Simulation summary

* bixbyite In2O3 (Ia-3, no. 206): DFT (r2SCAN) average volume per atom 13.1 Å^3/atom [experimental value: volume = 12.94 Å³/atom (diffraction)]
* L12 Cu3Ag (Pm-3m, no. 221): EAM (force field) average volume per atom 13.5 Å^3/atom